Laboratory data

Task: give the experimental result for Al2Si2H4O9 (Cc, powder, 298 K).
Answer: formation enthalpy -4110 kJ/mol

Task: give the experimental result for Ta3N5 (Cmcm, powder).
Answer: formation enthalpy -850 kJ/mol

Task: give the experimental result for BeF2 (P3121, 298 K).
Answer: formation enthalpy -1030 kJ/mol

Task: give the experimental result for SrSi2 (I41/amd, 298 K).
Answer: formation enthalpy -121 kJ/mol

Q: What formation enthalpy has been measured for Y2SiO5 (C2/c)?
A: -2870 kJ/mol.

Task: give the experimental result for CaZrO3 (Pnma, 298 K).
Answer: formation enthalpy -1770 kJ/mol

Task: give the experimental result for GdCl3 (P63/m, 298 K).
Answer: formation enthalpy -1000 kJ/mol

Q: What formation enthalpy has been measured for TiAl3 (I4/mmm, at 298 K, by direct reaction calorimetry)?
A: -148 kJ/mol.